DFT results

Compound & Symmetry & Case & lab value & Theory & Remark & Result \\
\hline
trigonal Ba5Ta4O15 & P-3m1, No. 164 & [1-100] axis strained uniaxially by +0.8% & - & hybrid DFT (HSE06) & - & frequency of the lowest Γ-point optical mode (negative values denote imaginary frequencies) 57.72 cm-1 \\
La3SiSb & Cmmm & - & - & r2SCAN+rVV10 & - & 400–700 nm absorption cross section per volume of a sphere in water in the small-particle limit 15 μm²/μm³; 700–1350 nm absorption cross section per volume of a sphere in water in the small-particle limit 5.8 μm²/μm³ \\
tetragonal La5Ag4Cd & P4/mmm, No. 123 & +1% (001) biaxial strain & - & v2-sregTM & - & N(E) within ~0.2 eV of EF 1.208 states/eV per atom \\
orthorhombic Y7Pd2Te2 & Imm2, No. 44 & - & - & DFT (r2SCAN) & - & yttrium 4d occupation number per atom 2.0; Y 4d-band center vs. EF (occupied states) -1.75 eV; palladium 4d occupation number per atom 9.2; Pd 4d-band center vs. EF (occupied states) -3.55 eV; tellurium 5s occupation number per atom 1.6; Te 5s-band center vs. EF (occupied states) -12.43 eV \\
monoclinic SrPd7Bi2P2 & C2/m, No. 12 & - & - & DFT (r2SCAN) & - & imaginary dielectric function ε2 (interband only) at 0.5 eV 52; imaginary dielectric function ε2 (interband only) at 0.75 eV 38; imaginary dielectric function ε2 (interband only) at 1 eV 30; imaginary dielectric function ε2 (interband only) at 1.25 eV 26; imaginary dielectric function ε2 (interband only) at 1.5 eV 18; imaginary dielectric function ε2 (interband only) at 2 eV 16 \\
TiS & P63/mmc & -2.4% uniaxial strain along [1-100] & unstrained TiS (P63/mmc): volume 15.18 Å³/atom (diffraction) & PET-MAD-S 1.6 (machine-learned potential) & - & V/N 15 Å³/atom \\
tetragonal CuAl3P2Se2 & P-4m2, No. 115 & Co_Cu & - & r2SCAN with HSE06 band edges & further charges may be stable & 0–0 transition energy for hole capture starting from charge state 0 1.05 eV; lattice relaxation energy for hole capture by the 0 charge state 0.15 eV; mean energy of the phonons coupled to hole capture by a centre of charge 0 33 meV; HR factor S, lower limit (h⁺ capture, charge state 0) 4.4; classical energy barrier for hole capture by multiphonon emission at charge 0 1.42 eV; photoluminescence peak energy for radiative recombination of a valence-band hole with the defect in charge state 0 0.91 eV \\
rhombohedral InSbO3 & R-3, No. 148 & - & - & r2SCAN+rVV10 shifted to the HSE06 gap & - & E_onset (direct absorption, α = 1/μm) 4.27 eV; calculated onset energy in excess of the band gap Eg 0.06 eV; E_onset (direct absorption, α = 10/μm) 4.35 eV; linear absorption coefficient (direct transitions, 589 nm) 0.00 per μm; ideal solar cell efficiency for a 0.5 μm thick absorber with direct absorption only 0.0 % \\